{"formula": "KMoF7", "sg": "R3", "xc": "HSE06", "calculated minimum direct band gap [eV]": 5.33}
{"formula": "CaMg2N2(0001)/rhombohedral Al2O3(0001) interface", "xc": "r2SCAN+rVV10", "separation work [J/m2]": 2.14, "minimum distance across the interface d_min [Å]": 1.84, "interface dipole Δ [eV]": 0.796}
{"formula": "monoclinic Co2NiCuAl2In2", "sg": "Pm, No. 6", "case": "m/n superlattice, m = 2, n = 2", "xc": "r2SCAN", "N(E) within ~0.4 eV of EF [states/eV per atom]": 0.399, "spin polarisation of the electronic states near the Fermi level [%]": -14.36, "max. atomic spin moment ms [μ_B]": 1.003}
{"formula": "orthorhombic Ta5Pt3", "sg": "Cmmm, No. 65", "xc": "PET-MAD-S 1.6 (machine-learned potential)", "lowest q = 0 optical phonon frequency ν_opt (minus sign if imaginary) [cm⁻¹]": 67.92}
{"formula": "hexagonal Zr2Fe3Si", "sg": "P63/mmc, No. 194", "xc": "HISS", "net magnetization [μB per atom]": 0.87}
{"formula": "tetragonal SrIn2Sn2", "sg": "I4/mmm, No. 139", "xc": "r2SCAN", "reflectivity for light of wavelength 450 nm [%]": 65, "reflectivity for light of wavelength 550 nm [%]": 58, "reflectivity for light of wavelength 633 nm [%]": 57, "reflectivity for light of wavelength 650 nm [%]": 56}
{"formula": "O3-NaRhO2", "case": "point defect Rh_i", "xc": "r2SCAN with HSE06 band edges", "N_unpaired (q = +2)": 1, "N_unpaired (q = +1)": 0.00, "N_unpaired (q = 0)": 1, "N_unpaired (q = -1)": 0.00}
{"formula": "marcasite-type RuAs2", "case": "uniaxially strained by +2% along [001]", "xc": "r2SCAN", "cell volume per atom [Å^3/atom]": 17.1, "lab value": "unstrained RuAs2 (Pnnm): volume = 16.61 Å³/atom (diffraction)"}
{"formula": "Na3Y3(BO3)4", "sg": "P63mc", "xc": "r2SCAN", "highest lattice vibrational frequency [cm⁻¹]": 1409, "maximum longitudinal phonon frequency at the Gamma point [cm⁻¹]": 1409, "average phonon frequency ⟨ω⟩ [cm⁻¹]": 472, "Debye temperature θD from the average phonon frequency [K]": 906, "maximum phonon gap width Δω_max [cm⁻¹]": 242, "zero-point energy [meV atom⁻¹]": 87.9}
{"formula": "monoclinic Li5CuSe3", "sg": "C2/c, No. 15", "xc": "r2SCAN", "E_hull [meV atom⁻¹]": 24, "crystal binding energy relative to isolated atoms [eV/atom]": 3.35, "crystallographic density Dx [g/cm³]": 3.57}
{"formula": "orthorhombic Ba4InO2", "sg": "Ima2, No. 46", "xc": "r2SCAN+rVV10", "remark": "metallic, and in good metals electrons carry most of the heat", "K/μ": 2.76, "longitudinal acoustic velocity [km/s]": 2.76, "shear wave velocity [km/s]": 1.36, "mean sound speed [km/s]": 1.53, "θ_Debye [K]": 145, "theoretical minimum κL [W/(m K)]": 0.31}
{"formula": "tetragonal Cu2BeSnSe4", "sg": "I-4, No. 82", "case": "point defect H_i, at the allowed chemical potentials that minimize its formation energy", "xc": "r2SCAN with HSE06 band edges", "formation energy ΔEf with the Fermi level at the center of the bandgap [eV]": 1.68}